formula & symmetry & system & method & remark & energy of formation [eV/atom] & experiment \\
\hline
CaCu$_{4}$As$_{2}$ & P4$_{2}$/mnm, #136 & - & DFT-HSE06 & doubtful: it includes the strain energy of another functional's geometry & -0.47 & - \\
InScPt2Ga2 & P-3m1 & - & DFT-r2SCAN & - & -0.80 & - \\
LaMg$_{6}$In$_{2}$ & P4/mmm, #123 & - & DFT-r2SCAN & - & -0.24 & - \\
AuAsS & Cm, #8 & - & r2SCAN+D3(BJ) & - & 0.05 & - \\
CaPtO$_{3}$ & Pnma, #62 & - & DFT-r2SCAN & - & -1.74 & - \\
ScZrAuZn & Pmm2 & - & DFT-r2SCAN & - & -0.52 & - \\
Ac$_{2}$TeSe$_{2}$ & P$\bar{3}$m1, #164 & - & r2SCAN+rVV10 & - & -2.21 & - \\
LiTl$_{4}$F$_{5}$ & I4/m, #87 & - & DFT-r2SCAN & - & -2.13 & - \\
Cs$_{2}$SeI$_{4}$ & I4/mmm, #139 & - & DFT-PBEsol & - & -1.08 & - \\
Sr$_{2}$Pd$_{7}$ & R$\bar{3}$m, #166 & - & DFT-r2SCAN & - & -0.49 & - \\
Ti$_{6}$SnBi & Amm2, #38 & - & DFT-r2SCAN & - & -0.25 & - \\
barium aluminum niobate & P4/mmm, #123 & - & DFT-HSE06 & - & -2.98 & - \\
tellurium tetrafluoride & P2$_{1}$2$_{1}$2$_{1}$, #19 & - & HSE06+D3 & - & -2.13 & formation enthalpy = -1032.2 kJ/mol, or -2.1396 eV/atom (298 K) \\
Ba2SrCaAu & P4/mmm & - & vdW-DF-cx & - & -0.19 & - \\
Ni2MnIn & Fm-3m & on the r2SCAN structure & RPA & from α-Mn and fcc In & -0.22 & formation enthalpy = -97.99 kJ/mol (298 K, direct reaction calorimetry) \\
Co2HfGe2 & I4/mmm & - & DFT-PBEsol & - & -0.47 & - \\
antimony arsenide & R$\bar{3}$m, #166 & - & r2SCAN+rVV10 & - & 0.00 & - \\
ZrNbCoSi$_{2}$ & I$\bar{4}$m2, #119 & - & SevenNet-l3i5 (machine-learned potential) & - & -0.60 & - \\
CaMg$_{4}$Au$_{2}$ & P4$_{2}$/mnm, #136 & - & DFT-r2SCAN & - & -0.52 & - \\
La2TiN3H & Immm & - & DFT-r2SCAN & - & -1.47 & - \\
ZrNbW$_{4}$ & F$\bar{4}$3m, #216 & - & PET-OMAD-S (machine-learned potential) & - & -0.04 & - \\
OsO(PO$_{4}$) & C2/c, #15 & - & DFT-r2SCAN & - & -1.70 & - \\
CoMo$_{2}$S$_{4}$ & C2/m, #12 & - & DFT-r2SCAN & - & -0.74 & - \\
Ca$_{2}$Ni$_{3}$ZnP$_{4}$ & P$\bar{4}$m2, #115 & - & DFT-r2SCAN & - & -0.82 & - \\